{"compound": "hexagonal Rb2NaAs", "space_group": "P63/mmc", "method": "r²SCAN", "crystal density [g/cm³]": 3.11, "formation energy ΔEcp relative to the most competing phases [meV atom⁻¹]": -14, "atomisation energy per atom [eV atom⁻¹]": 1.83}
{"compound": "trigonal As2GaN3", "space_group": "P3m1", "method": "GGA-PBEsol", "softest optical mode frequency at q = 0 (negative if unstable) [1/cm]": -25.62}
{"compound": "beta′-AgCd", "method": "SCAN", "N(E) within ~0.2 eV of EF [states/eV per atom]": 0.242, "average vF [10⁵ m/s]": 15.14}
{"compound": "hexagonal KZnBe3F9", "space_group": "P-6c2", "method": "r²SCAN", "net spin moment [μB/atom]": 0.00}
{"compound": "triclinic NaPdPCl6", "space_group": "P-1", "method": "r2SCAN+rVV10", "crystal density [g/cm³]": 2.53, "formation energy ΔEcp relative to the most competing phases [meV atom⁻¹]": 6, "atomisation energy per atom [eV atom⁻¹]": 3.00}
{"compound": "beta-trilithium antimonide", "method": "r²SCAN", "volume [Å³/atom]": 17.4, "experimental value": "volume = 17.64 Å³/atom (diffraction)"}
{"compound": "orthorhombic FeCoNi", "space_group": "Imm2", "method": "DFT-LDA", "theoretical bandgap [eV]": 0.00}
{"compound": "IrSn2", "space_group": "Fm-3m", "method": "GGA-PBEsol", "volume [Å³/atom]": 21.3, "experimental value": "volume = 21.22 Å³/atom (diffraction)"}
{"compound": "Hf5TaC4", "space_group": "P3m1", "method": "GGA-PBE", "formation energy from the elements [eV atom⁻¹]": -0.70}
{"compound": "rhombohedral Ra2AcTaO6", "space_group": "R3", "method": "HSE", "theoretical bandgap [eV]": 4.93}
{"compound": "perovskite KCuF3", "space_group": "I4/mcm", "method": "r2SCAN+rVV10", "current spin polarization along the optimal direction [%]": 0.0, "largest altermagnetic splitting between spin-up and spin-down bands [eV]": 0.00, "mean altermagnetic spin-splitting energy ⟨ΔE⟩ [eV]": 0.000, "E(lowest non-altermagnetic order) − E(lowest altermagnetic order) [meV per magnetic atom]": -35.1}
{"compound": "AlSn", "space_group": "Pm-3m", "method": "PBE+D3(BJ)", "N(E) within ~0.2 eV of EF [states/eV per atom]": 0.506}
{"compound": "GdY3S6", "space_group": "R3", "method": "GGA-PBE", "crystal density [g/cm³]": 3.98, "formation energy ΔEcp relative to the most competing phases [meV atom⁻¹]": 26, "atomisation energy per atom [eV atom⁻¹]": 5.55}
{"compound": "Ruddlesden-Popper Sr2ZrO4", "space_group": "I4/mmm", "system": "(001)-plane biaxial strain: +1.6%", "method": "RPBE", "harmonic average of the effective mass of holes over crystal directions [m_e]": 1.586, "E(ε) − E(0) [meV atom⁻¹]": 4.856, "average of the two in-plane principal stresses (tension taken as positive) [GPa]": 3.139}
{"compound": "Ga2PAs", "space_group": "P-4m2", "method": "HSE06@PBE", "theoretical smallest direct gap [eV]": 1.963, "experimental value": "GaP0.5As0.5 (alloy, F-43m): smallest direct gap = 2.04 eV (polycrystal, 1e+17 carriers per cm³, 300 K, electroreflectance)"}
{"compound": "wurtzite cobaltous oxide", "space_group": "P63mc", "method": "r2SCAN+U", "current spin polarization along the optimal direction [%]": 0.0, "largest altermagnetic splitting between spin-up and spin-down bands [eV]": 0.00, "mean altermagnetic spin-splitting energy ⟨ΔE⟩ [eV]": 0.000, "E(lowest non-altermagnetic order) − E(lowest altermagnetic order) [meV per magnetic atom]": -34.0}
{"compound": "hexagonal columbium carbide (NbC)", "space_group": "P-6m2", "method": "GGA-PBEsol", "remark": "without LO-TO splitting", "highest optical phonon frequency at Γ [1/cm]": 515, "experimental value": "NbC (Fm-3m): zone-centre TO phonon = 17 THz (zone-centre optical mode, TO and LO not distinguished)"}
{"compound": "fluorite-type PtGa2", "space_group": "Fm-3m", "system": "applied [110]–[001] shear of +2.25%", "method": "GGA-PBE", "N(E) within ~0.2 eV of EF [states/eV per atom]": 0.419, "average vF [10⁵ m/s]": 9.778, "E(ε) − E(0) [meV atom⁻¹]": 0.882, "shear stress τ [GPa]": 0.671}
{"compound": "orthorhombic BaSrCl4", "space_group": "Pmc21", "method": "r2SCAN+rVV10", "theoretical direct gap Eg^dir [eV]": 5.52}
{"compound": "trigonal Pb2Cd(BO3)2", "space_group": "P-3", "method": "vdW-DF3-opt2", "interlayer sliding barrier [meV Å⁻²]": 3.49, "interlayer slip barrier (harder-to-shear interface if there are two) [meV Å⁻²]": 3.49}
{"compound": "tetragonal K2MgH4", "space_group": "I4/mmm", "method": "the Bethe-Salpeter equation (on r2SCAN's bands)", "Bethe-Salpeter binding energy Eb of the first singlet exciton [eV]": 0.848, "energy of the lowest singlet exciton relative to the lowest triplet [meV]": 365.9}
{"compound": "monoclinic GeSeS", "space_group": "Cc", "method": "HSE", "formation energy from the elements [eV atom⁻¹]": -0.34}
{"compound": "cubic yttrium(III) phosphide (YP)", "space_group": "Fm-3m", "system": "with the lattice vectors of LaP", "method": "PBEsol+SOC", "theoretical bandgap [eV]": 0.00, "experimental value": "unstrained YP (Fm-3m): band gap = 1.0 eV"}
{"compound": "orthorhombic Nb3ZrO8", "space_group": "Cmmm", "system": "(010)-plane biaxial strain: +3.6%", "method": "SevenNet-l3i5 (machine-learned potential)", "E(ε) − E(0) [meV atom⁻¹]": 42.58, "average of the two in-plane principal stresses (tension taken as positive) [GPa]": 17.85}